Task: estimate the r2SCAN meta-GGA result for CaPbS₂ (space group P4/nmm, #129).
Answer: density 5.16 g/cm³, energy above competing phases 18 meV/atom and cohesive energy 4.25 eV/atom

Q: What does PET-MAD-S 1.6+D3(BJ) (machine-learned potential) give for LiAsH₆ (space group R3̄, #148)?
A: The lowest optical phonon at the zone centre (negative if imaginary) is 258.4 cm⁻¹.

Task: estimate the anisotropic Eliashberg theory in PBEsol result for Na₂CdPb (space group F4̄3m, #216).
Answer: superconducting temperature by anisotropic Eliashberg theory 0.0 K

Q: What does r2SCAN+U give for K₂CuMnF₆ (space group Cmmm, #65)?
A: The density is 3.73 g/cm³ and the energy above competing phases is 13 meV/atom.

Q: What does DFT-LDA give for fluorite-type lanthanum dihydride (biaxially strained by +2% in the (001) plane)?
A: The density of states within about 0.2 eV of the Fermi level is 0.321 states/eV per atom, the mean Fermi velocity is 5.037 10⁵ m/s, the energy relative to the unstrained cell is 2.614 meV/atom and the mean in-plane stress, positive in tension is 1.558 GPa.

Task: estimate the r2SCAN+U result for Mn₂O(SO₄) (space group I4₁/amd, #141).
Answer: density 3.73 g/cm³ and energy above competing phases 56 meV/atom

Q: What does DFT (PBEsol) give for Ga₂AlN₃ (space group I4̄m2, #119) (biaxially strained by +1% in the (001) plane)?
A: The lattice constant a is 3.188 Å, the lattice constant c is 13.20 Å, the density is 5.162 g/cm³, the mean distance to the nearest neighbour is 1.927 Å, the shortest distance from Al to its first shell of neighbours is 1.904 Å and the longest distance from Al to its first shell of neighbours is 1.904 Å.

Task: estimate the DFT-LDA result for AlBP₂ (space group P3m1, #156) (uniaxial strain ε = +1.5% along [11̄00]).
Answer: volume 15.6 Å³/atom

Q: What does DFT (PBE) give for B2 IrAl (at 10 GPa) (remark: doubtful)?
A: The density of states within about 0.2 eV of the Fermi level is 0.256 states/eV per atom.

Task: estimate the r2SCAN meta-GGA result for Ta₂MoB₄ (space group Immm, #71).
Answer: density 11.75 g/cm³, energy above competing phases 85 meV/atom, cohesive energy 7.26 eV/atom and states at Fermi level 0.32 per eV per atom

Q: What does HSE06 hybrid DFT give for Sc₂Ga₂Te₅ (space group P3m1, #156)?
A: The calculated band gap is 0.61 eV.

Task: estimate the r2SCAN+rVV10 result for BrCl3 (space group R-3).
Answer: field gradient Vzz at Cl 55.55 10²¹ V/m², asymmetry η of the gradient at Cl 0.01, quadrupole resonance frequency of ³⁵Cl 54.87 MHz and quadrupole coupling of ³⁵Cl 109.73 MHz

Task: estimate the DFT (PBEsol) result for α-germanium telluride (biaxially strained by -0.75% in the (0001) plane).
Answer: shear modulus (Hill average) 34.90 GPa, Young's modulus (Hill average) 83.37 GPa, elastic constant C11 110.2 GPa, elastic constant C12 20.77 GPa and elastic constant C13 26.70 GPa
Experimentally, unstrained GeTe (R3m) has a shear modulus of 20 GPa (resonant ultrasound spectroscopy at room temperature). Experimentally, unstrained GeTe (rhombohedral, R3m) has a Young's modulus of 58.5 GPa (ceramic, 300 K, derived from ultrasonic sound velocities).

Q: What does HSE06 hybrid DFT give for K₃Ta₃O₆(BO₃)₂ (space group P6̄2m, #189)?
A: The calculated least direct gap is 4.39 eV and the calculated band gap with spin-orbit coupling is 4.21 eV.
Measurements on it find a band gap of 4.2 eV (powder) and a band gap of 4.1 eV (powder, solid-state synthesis, later study).

Q: What does r2SCAN meta-GGA give for HfVGe (space group P4/nmm)?
A: The density is 10.20 g/cm³, the cohesive energy is 5.66 eV/atom and the states at Fermi level is 0.359 per eV per atom.

Task: estimate the r2SCAN meta-GGA result for Ca2Pd4GeSb (space group Pmn21).
Answer: density 7.34 g/cm³, energy above competing phases 12 meV/atom, cohesive energy 4.18 eV/atom and states at Fermi level 0.29 per eV per atom